First-principles data

Compound & Space group & System & expt. & Method & Remark & Cell volume per atom [A^3/atom] \\
\hline
Ag$_9$InAl$_2$ & P4/mmm & - & - & r²SCAN & - & 17.2 \\
YHfN$_2$ & R$\bar{3}$m & - & - & r²SCAN & - & 12.9 \\
La$_4$FeIr$_5$ & C2/m & - & - & r²SCAN & - & 21.7 \\
Sc$_5$CoCu$_4$ & P4/mmm & - & - & r²SCAN & - & 16.7 \\
HfVSn & I4/mmm & - & - & r2SCAN+SOC & - & 19.1 \\
SnGe$_3$Se$_3$Te & Amm2 & +2% biaxial strain in the (100) plane & - & r²SCAN & - & 26.0 \\
Zr2Ti4Zn3C3 & C2/c & - & - & r²SCAN & - & 14.2 \\
Nb2Ti3V4 & P-3m1 & +1% biaxial strain in the (0001) plane & - & r²SCAN & - & 15.7 \\
ScIn$_7$Ge$_7$O$_{24}$(CO$_4$) & P1 & - & - & r²SCAN & - & 12.4 \\
Sc$_2$RhGa$_2$ & C2/m & - & - & r²SCAN & - & 18.3 \\
Cr$_2$GaN & R$\bar{3}$m & - & - & GGA-PBEsol & - & 10.9 \\
Nb$_2$RuIr & P4/mmm & - & - & r²SCAN & - & 15.8 \\
BaMnS$_3$ & P6$_3$/mmc & - & - & r²SCAN & - & 22.3 \\
C13H9NO3 & P-1 & - & - & r2SCAN+rVV10 & - & 9.6 \\
B4NPAs2 & P-4m2 & - & - & r²SCAN & - & 11.1 \\
Fe$_3$Sn$_2$Ge & P6/mmm & spins parallel & - & r²SCAN & doubtful & 17.4 \\
Li$_3$Y$_2$AlN$_4$ & P$\bar{3}$m1 & - & - & r²SCAN & - & 11.3 \\
La$_3$Ni$_2$Ga$_3$ & C2/m & - & - & r²SCAN & - & 22.3 \\
NaIr4S8 & Cm & - & - & r²SCAN & - & 18.0 \\
Ag2HgGeTe4 & I-42m & - & - & HISS & - & 31.9 \\
AgSn$_2$Bi$_3$ & Cc & - & - & GGA-PBEsol & - & 36.5 \\
ErAu2 & I4/mmm & - & volume = 19.94 Å³/atom (diffraction) & r²SCAN & - & 20.2 \\
Ti$_3$PtC$_2$ & P6$_3$/mmc & - & - & r²SCAN & - & 12.1 \\
K2SrCd2Se4 & C2/m & - & - & r2SCAN+rVV10 & - & 29.8 \\